Computed values

[r2SCAN with spin–orbit coupling] HfSn(PO4)2 (C2/m), electrons as charge carriers: S (600 K, doping 1e+18 cm⁻³) = -781 uV/K, S (600 K, doping 1e+19 cm⁻³) = -582 uV/K, S (600 K, doping 1e+20 cm⁻³) = -384 uV/K, S (600 K, doping 1e+21 cm⁻³) = -182 uV/K
[PBE0] β-FeB: lattice parameter a = 5.640 Å, unit-cell parameter b = 2.963 Å, c = 4.226 Å [experimental value: a = 5.505 Å (powder XRD, on the paper's own axes)]
[r2SCAN+rVV10] Cs4Ce3YS8 (R-3m): CBM effective mass = 0.66 m_e
[PET-OMat-S (machine-learned potential)] ordered Mg0.5Hg0.5Te (Pmn2_1): E_form = -0.51 eV per atom
[r2SCAN+rVV10] Cu2MnTe2 (P2/c): crystal density = 6.92 g/cm^3, ΔE vs. competing phases = 37 meV atom⁻¹, E_coh = 3.58 eV per atom
[r2SCAN meta-GGA] Zr2Fe3Ni4 (C2/m): 4d orbital population per Zr atom (occupied states) = 3.2, occupied Zr 4d band centre relative to EF = -2.56 eV, 3d orbital population per Fe atom (occupied states) = 6.8, occupied Fe 3d band centre relative to EF = -2.72 eV, 3d orbital population per Ni atom (occupied states) = 8.8, occupied Ni 3d band centre relative to EF = -2.12 eV
[r2SCAN meta-GGA] YRhGa (Pnma): plasma frequency along the a axis = 3.7 eV, plasma frequency along the b axis = 4.9 eV, plasma energy along the c axis = 1.9 eV
[r2SCAN meta-GGA] La2PtAu3 (Pmm2): plasma frequency = 4.43 eV, root mean square (RMS) electron velocity on the Fermi surface = 5.54 ×10⁵ m/s, λ × ρ0 = 14.8 ×10⁻¹⁶ Ω m², lowest Drude plasma frequency = 3.79 eV, ωp,max = 4.89 eV, ρλ product along the best axis = 12.6 ×10⁻¹⁶ Ω m²
[r2SCAN meta-GGA] AuZnGa (F-43m): Au 5d PDOS at EF (states/eV/Au atom) = 0.083, Zn 3d PDOS at EF (states/eV/Zn atom) = 0.009, Ga 4s PDOS at EF (states/eV/Ga atom) = 0.090, Ga 4p PDOS at EF (states/eV/Ga atom) = 0.53
[r2SCAN+D3(BJ)] ordered W0.5Mo0.5S1.5Se0.5 (P3m1), +1.2% [0001] uniaxial strain: wavenumber of the lowest-lying optical phonon at the Brillouin zone centre (negative if imaginary) = 26.28 cm-1
[r2SCAN meta-GGA] CaZn2Al (R-3m), at the lattice parameters of CaCu2Al: ρph(300 K) in the ab plane = 14.04 μΩ·cm, phonon contribution to the c-axis resistivity at 300 K = 31.94 μΩ·cm, total EPC strength λ = 0.561, electron MFP at 300 K = 6.990 nm
[HISS+SOC] TaV2Ni6Cd3 (Cmmm): V/N = 13.6 Å^3/atom
[r2SCAN+rVV10] Cs2LiTiSb2 (Ibam): valence-band separation Ev1 − Ev2 within the VBM spin channel = 0.00 eV
[HSE06 hybrid DFT] orthorhombic Sb2Se3, nitrogen dopant on a selenium site, multiplicity 4, Wyckoff letter c, fractional position 0.37, 0.25, 0.55: transition level ε(+3/+2) measured from the VBM = 0.14 eV, transition level ε(+3/+2) measured down from the CBM = 1.30 eV, transition level ε(+2/-1) measured from the VBM = 0.34 eV, transition level ε(+2/-1) measured down from the CBM = 1.10 eV
[r2SCAN+rVV10] InS (R3m), absolute temperature 300 K: upper cut-off frequency enclosing 50% of the integrated spectral thermal conductivity κ(ω) = 50 cm-1, upper cut-off frequency enclosing 90% of the integrated spectral thermal conductivity κ(ω) = 91 cm-1
[EAM (force field)] Ag3Cu2(11-20) surface (R-3m), 11.1 Å thick layer: surface energy per unit area = 1.17 J m-2
[r2SCAN meta-GGA] Ti2WAl (Fm-3m), face: (1 0 0): surface energy weighted by Wulff facet area fractions = 2.46 J m-2, dominant facet family's share of the equilibrium crystal shape (ECS) area = 43 %, flatness of the equilibrium crystal shape = 1, elongation ratio of the Wulff shape = 1, sphericity of the equilibrium crystal shape = 0.98, formation energy of a 5 nm nanoparticle = 0.027 eV per atom
[r2SCAN+rVV10 with HSE06 band edges] Zn3BeTe4 (P-43m), lithium dopant on a zinc site, at the chemical potential limit most favorable to the defect: E_form at the VBM (q = 0) = 0.93 eV, E_form at the VBM (q = -1) = 1.03 eV
[HSE06 hybrid DFT] HgGeSe (Pmn2_1): computed minimum direct band gap = 1.30 eV, bandgap calculated with spin–orbit coupling (SOC) = 0.45 eV, computed spin-orbit-corrected direct band-gap energy = 1.21 eV
[r2SCAN meta-GGA] BaHgZnF6 (P312): energy above the ground-state hull = 58 meV atom⁻¹, E_coh = 3.78 eV per atom, crystal density = 5.52 g/cm^3, formation energy per atom including spin-orbit coupling = -2.747 eV per atom
[r2SCAN with spin–orbit coupling] Sr2CdTeO6 (P2_1/c), electrons as charge carriers: maximum power factor per unit relaxation time (PF/τ) at 600 K = 7.5 ×10¹⁰ W/(m K² s), maximum power factor per unit relaxation time (PF/τ) at 900 K = 13 ×10¹⁰ W/(m K² s)
[r2SCAN meta-GGA] B2 HoAu: D(EF) = 0.46 per eV per atom
[r2SCAN+rVV10] Co3RhTe8 (C2/m): ε″ (interband, 3 eV) = 10, ε″ (interband, 5 eV) = 6.7
[r2SCAN meta-GGA] Mg6Ni5Rh (Cmmm): plasma frequency = 4.60 eV, root mean square (RMS) electron velocity on the Fermi surface = 5.90 ×10⁵ m/s, λ × ρ0 = 15.9 ×10⁻¹⁶ Ω m², lowest Drude plasma frequency = 4.24 eV, ωp,max = 4.78 eV, ρλ product along the best axis = 15.2 ×10⁻¹⁶ Ω m²
[r2SCAN+rVV10] Tl(NH3)2Br (C2/c): 6s orbital population per Tl atom (occupied states) = 1.9, occupied Tl 6s band center relative to the valence band maximum = -3.09 eV, 6p orbital population per Tl atom (occupied states) = 0.8, occupied Tl 6p band center relative to the valence band maximum = -1.44 eV, 2p orbital population per N atom (occupied states) = 4.3, occupied N 2p band center relative to the valence band maximum = -5.11 eV
[r2SCAN meta-GGA] K4P2O7 (P6_3/mmc): mean Bader atomic volume of potassium = 20.0 Å3, mean Bader atomic volume of phosphorus = 2.8 Å3, mean Bader atomic volume of oxygen = 18.1 Å3
[r2SCAN meta-GGA] BiInSnO6 (P4_2nm): basal-plane hole effective mass = 1.6 m_e, hole effective mass along [001] = 2.1 m_e
[r2SCAN+rVV10] Ba3NiAu (C2/m): incompressibility = 15 GPa
[HSE06 with spin–orbit coupling] PbTe2 (Pa-3): intrinsic conductivity per unit relaxation time (σ/τ) at T = 300 K = 0.27 ×10¹⁸ per Ω m s, intrinsic conductivity per unit relaxation time (σ/τ) at T = 600 K = 0.95 ×10¹⁸ per Ω m s, intrinsic conductivity per unit relaxation time (σ/τ) at T = 900 K = 2.7 ×10¹⁸ per Ω m s
[r2SCAN meta-GGA] Cu2Zn3(SO4)2(OH)6·4H2O (P-1): energy above the ground-state hull = 2 meV atom⁻¹, E_coh = 3.84 eV per atom, crystal density = 3.20 g/cm^3
[HSE06 hybrid DFT] chalcopyrite Ga0.5Al0.5N: computed band-gap energy = 4.23 eV
[r2SCAN+rVV10] Ca2Zn2I (P63/mmc): 3d orbital population per Zn atom (occupied states) = 10, occupied Zn 3d band centre relative to EF = -7.26 eV, 5p orbital population per I atom (occupied states) = 5.7, occupied I 5p band centre relative to EF = -5.00 eV